Formula & Symmetry & Case & experimental value & Method & Isotropically averaged linear thermal expansion coefficient (TEC) at 300 K [10⁻⁶/K] & Grüneisen parameter at 300 K & Constant-pressure heat capacity (Cp) at 300 K [J/(mol K)] & Entropy at 298.15 K [J/(mol K)] \\
\hline
B2 TiRu & Pm-3m & at 9 GPa & - & PBEsol & 5.303 & 1.573 & 45.52 & 49.72 \\
rocksalt potassium chloride (KCl) & - & at 2 GPa & KCl (Fm-3m) at ambient pressure: Grüneisen parameter 1.46 (from thermal expansion, compressibility and heat capacity), heat capacity 51.3 J/(mol K) (298 K), standard entropy 19.8 cal/(mol K) (298 K, heat capacity integration); KCl (sylvite, Fm-3m) at ambient pressure: linear thermal expansion coefficient 35.97 10⁻⁶/K (273 K) & PBEsol & 23.74 & 1.405 & 49.52 & 76.66 \\
RhSc & R3̄m & - & - & PET-OMAD-S (machine-learned potential) & 10.14 & 1.764 & 47.50 & 62.88 \\
body-centered cubic molybdenum (Mo) & - & - & linear thermal expansion coefficient 4.9 10⁻⁶/K (fibre), Grüneisen parameter 1.6 (bcc, 293 K), heat capacity 24 J/(mol K) (bcc, 298 K), standard entropy 28.7 J/(mol K) (298 K) & PET-OMAD-S (machine-learned potential) & 5.474 & 1.686 & 23.44 & 29.00 \\
B1 sodium iodide (NaI) & - & at 0.5 GPa & NaI (Fm-3m) at ambient pressure: heat capacity 52.1 J/(mol K) (298.15 K, evaluated compilation), standard entropy 98.5 J/(mol K) (298 K); NaI (cubic, Fm-3m) at ambient pressure: linear thermal expansion coefficient 44.7 10⁻⁶/K (single crystal); NaI (rock salt, Fm-3m) at ambient pressure: Grüneisen parameter 1.747 (single crystal, 298 K, thermodynamic) & PET-OMAD-S (machine-learned potential) & 44.56 & 1.923 & 52.68 & 96.82 \\
L12 Cu₃Pt & - & - & - & PET-OMAD-S (machine-learned potential) & 13.62 & 2.360 & 97.60 & 139.76 \\
NaAgCl2 & P4/mmm & - & - & PET-OMAD-S (machine-learned potential) & 32.42 & 2.083 & 102.28 & 168.32 \\
zincblende indium antimonide (InSb) & - & - & linear thermal expansion coefficient 4.7 10⁻⁶/K (sphalerite, 300 K), Grüneisen parameter 0.8, heat capacity 49.6 J/(mol K) (300 K, listed as cv), standard entropy 86.2 J/(mol K) (298.15 K) & PBEsol & 5.292 & 0.584 & 48.50 & 88.82 \\
SrHBr & P4/nmm & - & - & PBEsol & 21.45 & 1.614 & 57.99 & 89.13 \\
zincblende boron phosphide (BP) & - & - & linear thermal expansion coefficient 2.9 10⁻⁶/K (300 K), heat capacity 30.25 J/(mol K) (zincblende, 298.15 K), standard entropy 27 J/(mol K) & PET-OMAD-S (machine-learned potential) & 2.782 & 0.613 & 30.24 & 21.52 \\
CsCl-type RuSi & Pm3̄m & - & - & PET-OMAD-S (machine-learned potential) & 9.693 & 2.422 & 45.36 & 50.34 \\
Ag₄Br₃Cl & Pm3̄m & - & - & PBEsol & 29.86 & 2.615 & 210.24 & 409.52 \\